Computed values

[r²SCAN+U] manganese(II) metaphosphate (MnP2O6) [C2/c], at 600 K: median speed of heat-carrying phonons along the highest-κ direction = 2.6 km s⁻¹, median τ of heat-carrying phonons along the κ_max direction = 0.47 ps
[GW (G0W0@r²SCAN)] paracostibite (cobalt antimony sulfide): computed band gap = 0.87 eV; vs observed: band gap = 0.62 eV (single crystal, 10 K, absorption edge in optical conductivity)
[Boltzmann equation in r²SCAN, with Te's mass set to 45] Sc2SiTe [I41/amd], temperature: 300, mass of: Te, mass: 45.0 (remark: without scattering by electrons; metallic, and in good metals electrons carry most of the heat; the lattice part leaves out scattering by electrons, so may be too high): κL along b at 300 K (r2SCAN, phonon BTE, modified mass for one element) = 16.29 W/(m·K), κph ∥ c (300 K, phonon BTE, DFT-r2SCAN, modified mass for one element) = 13.28 W/(m·K)
[r2SCAN meta-GGA] OsCa3LiO6 [R-3c]: cell volume per atom = 12.1 A^3/atom; vs observed: volume = 12.17 Å³/atom (290 K, diffraction)
[DFT-LDA] yttrium disilicide (YSi2) [P6/mmm]: DOS within ~0.4 eV of EF = 0.520 states/eV per atom
[r2SCAN meta-GGA] RbNbB2O6 [Pmn21]: C11 = 142 GPa, C12 = 24.5 GPa, C13 = 23.7 GPa, C22 = 100 GPa, C23 = 27.3 GPa, C33 = 65.9 GPa
[HSE06 hybrid DFT] MgCsH3 [P63/mmc]: computed band gap = 4.17 eV
[r²SCAN+rVV10] AlLaSe3 [C2/m]: La-site Vzz = 7.46 ×10²¹ V/m², La-site field-gradient asymmetry parameter = 0.48, magnitude of the La quadrupole coupling constant = 37.1 MHz, highest NQR transition frequency for La = 7.77 MHz, Al-site Vzz = 1.82 ×10²¹ V/m², Al-site field-gradient asymmetry parameter = 0.85
[r²SCAN with spin–orbit coupling] FeCrB [Ima2]: Fe orbital moment for magnetization along the b axis = 0.031 μ_B
[r²SCAN+U] CoZnTl2F6 [Fm-3m]: n-type DOS effective mass = 20 m₀, effective density of states at the conduction band edge at 300 K = 2.2e+21 per cm³, gap to the next-higher conduction band in the same spin channel = 0.02 eV, mh* = 9.0 m₀, valence-band density-of-states effective mass = 8.3 m₀, effective density of states at the valence band edge at 300 K = 6e+20 per cm³
[r2SCAN meta-GGA] InLaGe2 [P4/mmm]: ε1 at 633 nm = -17, imaginary dielectric function ε2(633 nm) = 17
[r²SCAN+rVV10] EuK2GeSe5 [P21/c]: energy above the convex hull = 17 meV/atom, E_coh = 3.63 eV per atom, D_calc = 4.53 g cm⁻³; vs observed: density = 4.404 g/cm³ (monoclinic, 167 K, calculated from X-ray cell)
[r²SCAN+rVV10] GdBr3·6H2O [P2/c]: net magnetic moment μ = 0.32 μ_B/atom
[PET-MAD-S 1.6 (machine-learned potential)] Ti2MoB2 [P4/mbm]: minimum optical phonon frequency ω_min at the Γ point (imaginary modes negative) = 185.1 cm^-1
[r2SCAN meta-GGA] IrZr6P2 [P-62m] (remark: metallic, and in good metals electrons carry most of the heat): Pugh's ratio B/G = 2.12, longitudinal sound velocity vL = 5.46 km s⁻¹, shear sound velocity = 2.94 km s⁻¹, Debye sound velocity vD = 3.28 km s⁻¹, θD = 365 K, minimum lattice contribution to the thermal conductivity = 0.88 W/(m·K)
[r2SCAN meta-GGA] Ta4Ni2N [Fd-3m]: C11 = 427 GPa, C12 = 177 GPa, C44 = 127 GPa
[r²SCAN with spin–orbit coupling] orthorhombic silver indium selenide, holes (remark: The undoped crystal's own electrons and holes change the coefficient by 10 μV/K or more up to 10¹⁸ per cm³ at 600 K and up to 10¹⁹ at 900 K, and the second set's often at heavier doping and lower temperature too. Those values, of which some even have their sign reversed, hang on the gap, and on giving electrons and holes the same relaxation time. r2SCAN usually makes a gap too narrow. HSE06 gives these bands a gap of 0.99 eV): S (300 K, doping 1e+18 cm⁻³) = 464 μV/K, S (300 K, doping 1e+19 cm⁻³) = 275 μV/K, S (300 K, doping 1e+20 cm⁻³) = 132 μV/K, S (300 K, doping 1e+21 cm⁻³) = 53 μV/K
[r²SCAN+U] FeTl2F6 [P-1]: Fe-site Vzz = 1.90 ×10²¹ V/m², Fe-site field-gradient asymmetry parameter = 0.79
[r²SCAN with HSE06 band edges] SrGeTeO6 [P312], N-for-O substitution, in the growth that favours it most: defect formation energy E^f for a mid-gap Fermi level = 4.06 eV
[r²SCAN and r²SCAN+rVV10] MoWTe3Se [P-6m2]: high-frequency dielectric constant = 14.5, ionic dielectric constant = 0.80, optical index n = 3.80, optical birefringence = 1.398, normal-incidence reflectance below the band gap = 0.341, high-frequency polarizability α∞ = 28.5 Å³ per formula unit
[r²SCAN+U] RuNiSbO6 [P-31c], at 300 K: frequency ω at which the normalized cumulative κL reaches 50% = 69 cm^-1, frequency ω at which the normalized cumulative κL reaches 90% = 192 cm^-1
[r2SCAN meta-GGA] Sr6AmO8 [Fm-3m]: effective density of states at the valence band edge at 300 K = 7.1e+19 per cm³, VB1–VB2 splitting in the spin channel of the VBM = 0.46 eV, magnitude of the VBM offset between spin channels = 1.66 eV
[r2SCAN meta-GGA] NiLuBC [P4/nmm], (001) face, no spin: work function Φ = 3.38 eV
[the Bethe-Salpeter equation (on r²SCAN's bands)] Mg2CdSeS2 [Cmc21]: lowest singlet exciton binding energy from the Bethe–Salpeter equation = 0.174 eV, ΔEST = 15.4 meV, energy of the first non-dark singlet exciton relative to the lowest singlet = 0.000 meV, first bright exciton energy above S1 = 0.000 meV
[r²SCAN+rVV10] MoWTe2Se2 [P-6m2], at 300 K: median speed of heat-carrying phonons along the highest-κ direction = 2.1 km s⁻¹, median τ of heat-carrying phonons along the κ_max direction = 37 ps
[r²SCAN+rVV10] RuTl2BrCl5 [Fmm2]: absolute value of the spin moment μS at the Ru site (SOC included) = 1.27 μ_B
[r²SCAN+rVV10 with HSE06 band edges] Gd2Ti2O7(100) [Fd-3m] with a MgPdF6(01-12) [R-3] overlayer (remark: 4f levels left out): valence band offset ΔEv (positive if lower in the substrate) = -2.83 eV, conduction band offset ΔEc (positive if lower in the substrate) = -3.08 eV
[r2SCAN meta-GGA] Zn2AgY [Fm-3m] (remark: metallic, and in good metals electrons carry most of the heat): Pugh's ratio B/G = 2.74, longitudinal sound velocity vL = 4.07 km s⁻¹, shear sound velocity = 2.02 km s⁻¹, Debye sound velocity vD = 2.26 km s⁻¹, θD = 256 K, minimum lattice contribution to the thermal conductivity = 0.65 W/(m·K)
[r2SCAN meta-GGA] TlGd(PO4)2 [I-4m2], 155Gd Mössbauer spectrum: Gd isomer shift relative to the SmPd3 source = 0.58 mm/s, e²qQ for Gd = -4.30 mm/s, Gd-site Vzz = -9.76 ×10²¹ V/m², Gd-site field-gradient asymmetry parameter = 0.00
[HSE06@PBE] lanthanum lutetium oxide (LaLuO3) [Pnma], -2.4% biaxial strain in the (100) plane (remark: doubtful: a single step from semilocal orbitals may not be sound here): computed band gap = 7.43 eV; vs observed: LaLuO3 (Pnma): optical gap = 5.6 eV (at an unstated temperature, on a single crystal)
[r²SCAN+rVV10] UY2Sr3P6 [C2/m]: n-type DOS effective mass = 9.0 m₀, effective density of states at the conduction band edge at 300 K = 6.8e+20 per cm³, CB1–CB2 separation = 0.15 eV, mh* = 1.4 m₀, valence-band density-of-states effective mass = 3.6 m₀, effective density of states at the valence band edge at 300 K = 1.7e+20 per cm³
[r2SCAN meta-GGA] La2OSe2 [Ibam]: n-type DOS effective mass = 0.48 m₀, effective density of states at the conduction band edge at 300 K = 8.3e+18 per cm³, CB1–CB2 separation = 1.39 eV, mh* = 0.77 m₀, valence-band density-of-states effective mass = 1.1 m₀, effective density of states at the valence band edge at 300 K = 3e+19 per cm³